Q: What does r2SCAN+U give for Ba2NiOsO6 (space group Fm-3m)?
A: The site moments (Ni) is 1.75 μB, the site moments (Os) is 0.91 μB and the site moments (O) is 0.11 μB.
Experimentally, Ba2NiOsO6 (Fm-3m) has an ordered moment of 2.13 μB (for Ni, 5 K, neutron powder diffraction in 45 kOe) and an ordered moment of 0.97 μB (for Os, 5 K, neutron powder diffraction in 45 kOe).

Q: What does r2SCAN+U+rVV10 give for KCuMnCl6 (space group C2)?
A: The site moments (Cu) is 0.60 μB and the site moments (Mn) is 3.75 μB.

Task: estimate the DFT-r2SCAN result for Cs2LiCdF6 (space group #225).
Answer: site moments (Cd) 0.17 μB and site moments (F) 0.14 μB

Q: What does r2SCAN+U give for Ba3CuTi2O8 (space group #12)?
A: The site moments (Cu) is 0.73 μB.

Task: estimate the r2SCAN+rVV10 result for K2Np2HfSe6 (space group #12).
Answer: site moments (Np) 3.69 μB and site moments (Hf) 0.06 μB

Q: What does DFT-r2SCAN give for La5ZnGa2 (space group #140)?
A: The site moments (Zn) is -0.07 μB.

Task: estimate the DFT-r2SCAN result for CoNi5Pt6 (space group #71).
Answer: site moments (Co) 2.23 μB

Q: What does DFT-r2SCAN give for alpha-Co (space group #194)?
A: The site moments (Co) is 1.89 μB.
When it is measured, the ordered moment is 1.71 μB (powder, for Co).